Simulation summary

At the r2SCAN+rVV10 level, BaTe2(112) (I4/mcm) on Ba2NF(0001) (R-3m) shows a work of separation W_sep of 0.94 J m⁻², a closest atomic contact across the interface of 2.47 Å and an interface dipole (ID) of 0.53 eV.
According to r2SCAN+rVV10, GeSi5 (P-3m1) has a ΔH_f of 0.0 eV/atom.
According to r²SCAN, ZnBe5N4 (P3m1) has a ΔH_f of -1.0 eV/atom.
At the r2SCAN+rVV10 with HSE06 band edges level, the NdSF(001) (P4/nmm)/Sr3V2O8(0001) (R-3m) heterojunction (remark: 4f levels left out) shows a VBM of the film relative to the substrate of 0.82 eV and a CBM of the film relative to the substrate of -2.36 eV.
According to r²SCAN, La2MgIr3Sb4 (P-4m2) has a principal component of the electric field gradient at the lanthanum site of 3.09 ×10²¹ V/m², a η_Q(La) of 0.66, a magnitude of e²qQ/h at the La site of 15.4 MHz, a highest La NQR frequency of 3.14 MHz, a principal component of the electric field gradient at the magnesium site of -0.51 ×10²¹ V/m² and a η_Q(Mg) of 0.00.
According to r2SCAN+U, Fe2Sc2O7 (Fd-3m) has a second-order elastic constant C11 of 362 GPa, a second-order elastic constant C12 of 126 GPa and a second-order elastic constant C44 of 50.6 GPa.
At the optB88-vdW level, a neutral Ta vacancy (Vac_Ta) (next to 5 Si, 6 Ta and 4 V) in Ta5V5Si6 (Amm2) (32-atom cell) shows a D(E) averaged from about 0.4 eV below to about 0.4 eV above E_F of 0.676 states/eV per atom.
At the optPBE-vdW level, InGaSe2 (P4/mmm) shows a cell volume per atom of 24 Å^3/atom.
At the r²SCAN level, La2FeCo3Si4 (P-4m2) shows a minimum cobalt–silicon bond distance d_min of 2.30 Å, a minimum iron–silicon bond distance d_min of 2.31 Å and a minimum lanthanum–silicon bond distance d_min of 3.18 Å.
At the r²SCAN level, La8RuIrPt2 (P2/m) shows an average La Bader charge of 1.12 e, an average Ru Bader charge of -2.18 e, an average Ir Bader charge of -2.36 e and an average Pt Bader charge of -2.22 e.
According to HSE06 + SOC, AgGa2AsSe2 (I-4m2) has an intrinsic conductivity normalised by the relaxation time τ at 600 K of 0.00083 ×10¹⁸ per Ω m s and an intrinsic conductivity normalised by the relaxation time τ at 900 K of 0.027 ×10¹⁸ per Ω m s.
At the r²SCAN level, ErBi2O4Cl (P4/mmm) shows a magnitude of e²qQ/h at the O site of 3.87 MHz and a highest O NQR frequency of 1.03 MHz.
At the r2SCAN+rVV10 and r2SCAN level, MgGaAlTe2Se2 (C2) (remark: signs depend on the cell's orientation) shows a piezoelectric stress coefficient e14 of 0.01 C/m², a piezoelectric stress coefficient e16 of 0.11 C/m², a piezoelectric stress coefficient e21 of 0.19 C/m², a piezoelectric stress coefficient e22 of -0.03 C/m², a piezoelectric stress coefficient e23 of -0.12 C/m² and a piezoelectric stress coefficient e25 of 0.02 C/m².
According to vdW-DF-cx, TaMo3CN3 (P3m1) has a D(E) averaged from about 0.4 eV below to about 0.4 eV above E_F of 0.337 states/eV per atom.
According to r²SCAN, IrCu4Al5 (C2/m) has a Debye characteristic temperature from elastic data of 464.1 K.
According to r²SCAN, NiPt3 (Cmmm) has a minimum nickel–platinum bond distance d_min of 2.72 Å and a d_NN(Pt–Pt) of 2.72 Å.
At the TASK level, C2H8ClN5O (P-1) (-4.5% uniaxial strain along [001]) shows a computed band gap E_g of 5.4 eV.
According to r²SCAN, Ca2PtRhO6 (C2/m) has a √⟨u²⟩ per Cartesian component for Ca at 298 K of 0.074 Å, a √⟨u²⟩ per Cartesian component for Pt at 298 K of 0.050 Å, a √⟨u²⟩ per Cartesian component for Rh at 298 K of 0.052 Å and a √⟨u²⟩ per Cartesian component for O at 298 K of 0.071 Å.
At the r²SCAN level, Ti5Ge4 (Pnma) shows a max. phonon frequency of 352 1/cm, a first moment of the normalized phonon density of states of 212 1/cm, a Debye temperature from the first moment of the phonon density of states of 406 K, a maximum phonon gap width Δω_max of 0 1/cm, a zero-point energy of 39.4 meV per atom and a c_V(298 K) of 0.386 J g⁻¹ K⁻¹.
At the r2SCAN+rVV10 level, Ba8PtN2 (C2/c) shows a principal component of the electric field gradient at the nitrogen site of 0.99 ×10²¹ V/m², a η_Q(N) of 0.70, a magnitude of e²qQ/h at the N site of 0.488 MHz and a highest N NQR frequency of 0.452 MHz.
When PtMn (P4/mmm) is measured, the ordered moment is 4.3 μB (tetragonal, for Mn, 290 K). At the r2SCAN+rVV10 level, PtMn (P4/mmm) (remark: doubtful: the run may have ended in a false, metastable or unconverged electronic or spin state) shows a D(E) averaged from about 0.4 eV below to about 0.4 eV above E_F of 0.340 states/eV per atom and a highest spin moment of any atom of 4.004 μB.
At the r²SCAN level, the dilute limit of Cu doping in Ti7C6 (R-3) shows a solution energy of Cu of 2.93 eV, a solution energy of Cu at the solubility limit of 2.95 eV, a volume change per Cu solute atom of 8.9 Å³ and a solution enthalpy difference (at saturation minus from the element) of 0.02 eV.
At the r²SCAN level, RhHf3S6 (R-3) shows a second-order elastic constant C15 of -7.7 GPa.
According to r²SCAN, Cu5O2(SeO3)2Cl2 (P2_1/c) has an energy separation to the next valence band of the same spin of 0.00 eV.
According to r2SCAN+rVV10, ZnGaAlTe3Se (P1) has a second-order elastic constant C44 of 33.0 GPa, a second-order elastic constant C55 of 33.1 GPa, a second-order elastic constant C66 of 31.8 GPa, a second-order elastic constant C14 of 0.3 GPa, a second-order elastic constant C15 of -4.0 GPa and a second-order elastic constant C16 of 3.5 GPa.
According to r²SCAN, Pd2PtAu8 (C2/m) has a N(E_F) of 0.28 per eV per atom.
When CdSe0.8Te0.2 (alloy, P63mc) is measured, the band gap is 1.56 eV (film, optical absorption). According to GGA-PBEsol, a (100)-oriented Cd5Se4Te surface (I-4) (14.6 Å film) has a computed band gap E_g of 0.7 eV.
According to GGA-PBEsol, a neutral Mg vacancy (V_Mg) in MgPt2Ni (P4/mmm) (32-atom cell) has a D(E) averaged from about 0.4 eV below to about 0.4 eV above E_F of 0.992 states/eV per atom, a spin polarization near the Fermi level of -9.92 % and a highest spin moment of any atom of 0.456 μB.
At the r2SCAN+rVV10 level, As2P (Cm) shows a bulk modulus B of 31 GPa.
At the r2SCAN + SOC level, electrons in Ag2CdSiTe2Se2 (C2) (remark: The undoped crystal's own electrons and holes change the coefficient by 10 μV/K or more up to 10¹⁸ per cm³ at 900 K, and the second set's often at heavier doping and lower temperature too. Those values hang on the gap, and on giving electrons and holes the same relaxation time. r2SCAN usually makes a gap too narrow. HSE06 gives these bands a gap of 1.18 eV) shows a Seebeck coefficient S at T = 300 K and doping concentration 1e+18 cm⁻³ of -224 μV K⁻¹, a Seebeck coefficient S at T = 300 K and doping concentration 1e+19 cm⁻³ of -78 μV K⁻¹ and a Seebeck coefficient S at T = 300 K and doping concentration 1e+20 cm⁻³ of -29 μV K⁻¹.
According to r2SCAN+rVV10 shifted to the HSE06 gap, C8H14O10 (P2_1/c) has a principal refractive index at 589 nm (axis close to the bc-plane normal) of 1.52, a 589 nm refractive index for polarization 5° off the c-axis of 1.61 and a n_b(589 nm) of 1.63.
At the r²SCAN level, Sc4AuCBi (Cmcm) shows a Drude plasma energy ħΩ_p of 1.61 eV, a √⟨v_F²⟩ of 2.04 ×10⁵ m/s, a ρ_0 × λ of 43.6 ×10⁻¹⁶ Ω m², a lowest Drude plasma frequency of 1.53 eV, an ω_p,max of 1.74 eV and a figure of merit ρλ along the optimal transport axis of 41.0 ×10⁻¹⁶ Ω m².